r²SCAN predicts that La2NiZn in P21/m, monoclinic has a 46 component of the elastic stiffness tensor in Voigt notation of 1.0 GPa.
r²SCAN predicts that pyrochlore-type La2Zr2O7 has an E_form of -3.8 eV atom⁻¹. In experiments on La2Zr2O7 (Fd-3m), the formation enthalpy is -4102 kJ/mol, or -3.865 eV/atom (powder, 298 K, high-temperature oxide melt drop solution calorimetry).